r²SCAN+rVV10 predicts that InCrS3 (Cmc21) has an E_hull of 69 meV atom⁻¹, an E_coh per atom of 3.97 eV atom⁻¹ and a density of 4.26 g/cc.
r2SCAN gives Ti4Fe16AlSi11(101) surface (I4/mmm, #139) (no spin) a surface energy per unit area of 3.11 J m⁻².
r2SCAN gives HfFe3Si2 (C2/m, #12) a largest spin magnetic moment in an atom-centered sphere of 2.54 Bohr magnetons.
r2SCAN predicts that Ta2VMn (P4/mmm, #123) has a Ta-5d N(E_F) per eV per Ta atom of 0.62, a V-3d N(E_F) per eV per V atom of 1.52 and a Mn-3d N(E_F) per eV per Mn atom of 0.60.
r2SCAN gives Cs2Cu3IrF12 (R-3m, #166) an E_hull of 0.0 meV atom⁻¹, an E_coh per atom of 3.85 eV atom⁻¹, a density of 5.02 g/cc and a formation energy E_f calculated with spin–orbit coupling (SOC) of -2.154 eV atom⁻¹.
HSE06 gives CsLuCdBr6 (P312, #149) a lowest optical-branch frequency at the BZ center (negative for an imaginary mode) of 31.59 cm-1.
r2SCAN predicts that Mg5PdAg2 (Pbam, #55) has an ε_1 at 633 nm of -21 and an ε_2 at 633 nm of 12.
r²SCAN+rVV10 gives La4FeBi2 (I4/mmm, #139) a reflectivity for light of wavelength 450 nm of 45 %, a reflectivity for light of wavelength 550 nm of 40 %, a reflectivity for light of wavelength 633 nm of 42 % and a reflectivity for light of wavelength 650 nm of 42 %.
In experiments on Nd2Hf2O7 (Fd-3m), the band gap is 5.0 eV (single crystal, ultraviolet absorption). GW (G0W0@r²SCAN) gives Nd2Hf2O7 (Fd-3m) (remark: 4f levels left out) a calculated band gap of 6.04 eV.
r2SCAN gives Ba2Zn3InGe4 (P-4m2, #115) a density of states at the Fermi energy of 0.21 per eV per atom.
r²SCAN+rVV10 predicts that C24H36N2NiO8 (P1) has an n-type DOS effective mass of 9.0 m₀, an electron effective density of states (Nc) at room temperature of 6.8e+20 per cm³, an energy offset of the next same-spin conduction band of 0.37 eV, an absolute energy difference between the majority- and minority-spin conduction band edges of 0.75 eV, a hole mass of 39 m₀ and a density of states effective mass of holes of 7.9 m₀.
r2SCAN gives Mn7Co (Im-3m, #229) a L* of 71, a CIE a* of 3, a b* of 2 and a C* value in CIELAB color space of 4.
HISS gives Nb6Mo5Mn(001) surface (Immm, #71) (6.7 Å film) (remark: doubtful: it includes the strain energy of another functional's geometry) a surface energy per unit area of 3.14 J m⁻².
r2SCAN gives Ho2W3O12(01-12) surface (R-3c, #167) a surface energy per unit area of 0.41 J m⁻².
r2SCAN gives Nb3CoAl3Si2 (P-62m, #189) an ε_1 at 633 nm of -5.8 and an ε_2 at 633 nm of 33.
r2SCAN gives Ba5Er2Al2ZrO13 (P63/mmc, #194) an n-type DOS effective mass of 0.98 m₀, an electron effective density of states (Nc) at room temperature of 2.5e+19 per cm³, an E_CB2 − E_CB1 of 0.00 eV, a hole mass of 3.1 m₀, a density of states effective mass of holes of 3.6 m₀ and a 300 K effective density of valence-band states N_V of 1.7e+20 per cm³.
r²SCAN+rVV10 gives Pt5Se4(001) grown on Pt(110) a work of separation of 2.50 J m⁻², a shortest film–substrate distance of 2.45 Å and a junction contact potential of -0.01 eV.
isotropic Eliashberg theory in r²SCAN gives La2PSe (R-3m, #166) an isotropic Eliashberg T_c of 0.0 K.
r2SCAN predicts that ScMg3Ni4 (P4/mmm, #123) has a net magnetic moment μ of 0.09 μ_B/atom.
r2SCAN gives SrCu2GaS4 (I-42m, #121) a Cu NQCC (absolute value) of 8.83 MHz, a frequency of the uppermost Cu NQR line of 4.41 MHz, a V_zz(Ga) of -0.62 ×10²¹ V/m², a Ga quadrupolar asymmetry parameter η_Q of 0.00, a Ga NQCC (absolute value) of 2.56 MHz and a frequency of the uppermost Ga NQR line of 1.28 MHz.
r2SCAN gives Ba3(UO2)2(As2O7)(AsO4)2 (C2/c) a mean Ba Bader volume of 25.5 Å^3, a mean U Bader volume of 14.8 Å^3, a mean As Bader volume of 7.7 Å^3 and a mean O Bader volume of 15.9 Å^3.
LDA predicts that VZn3 (P63/mmc, #194) has a N(E) within ~0.2 eV of E_F of 0.695 states/eV per atom and a maximum spin magnetic moment on a single atom of 0.560 Bohr magnetons.
As measured, CeCuOTe (P4/nmm) has a = 4.15 Å (single crystal, 153 K, single-crystal X-ray diffraction). PBEsol predicts that CeCuOTe (P4/nmm, #129) has a lattice parameter a of 4.033 Å, a cell length c of 9.212 Å, a density of 7.697 g/cc, an average nearest-neighbor distance of 2.479 Å and a shortest nearest-neighbor distance of 2.340 Å.
r2SCAN predicts that MnFeIrGa (F-43m) has a m(Mn) of 3.60 Bohr magnetons, a m(Fe) of 2.98 Bohr magnetons, a m(Ir) of 0.51 Bohr magnetons and a m(Ga) of -0.05 Bohr magnetons.
r²SCAN+U predicts that NiFeGaO4 (Imma, #74) (at 300 K) has a median mean free path Λ of thermal energy carriers of 170 nm, a v_median of heat-carrying phonons of 4.0 km/s and a thermal-conductivity-weighted median phonon lifetime of 36 ps.
r2SCAN predicts that Ag3Ga7 (C2/m, #12) has a calculated band gap of 0.00 eV.
r2SCAN gives CaAg2 (P6/mmm, #191) a ρλ product along the least favorable axis of 19.0 ×10⁻¹⁶ Ω m².
HSE06 gives the F-N pair (F(O)–N(O)) in MgO a (+2/+1) CTL above the VBM of 0.61 eV, a (+2/+1) CTL below the CBM of 5.93 eV, a (+1/0) CTL above the VBM of 1.99 eV and a (+1/0) CTL below the CBM of 4.55 eV.
LDA predicts that SnGe (Pmma) has a bulk modulus of 54 GPa.
r²SCAN+rVV10 gives LaMg3As3 (R-3, #148) a root-mean-square displacement of La along one axis at 0 K of 0.036 Å, a root-mean-square displacement of Mg along one axis at 0 K of 0.058 Å and a root-mean-square displacement of As along one axis at 0 K of 0.042 Å.
HSE06 gives MgAg2SnSe4 (I-42m) (+1% biaxial strain in the (100) plane) a calculated band gap of 1.03 eV.
r²SCAN+rVV10 with HSE06 band edges gives a Cu3NbSe4(110)/AlInP2(112) [zincblende (110)] junction a valence band offset ΔE_v (positive if lower in AlInP2) of 0.03 eV and a conduction band offset ΔE_c (positive if lower in AlInP2) of -0.01 eV.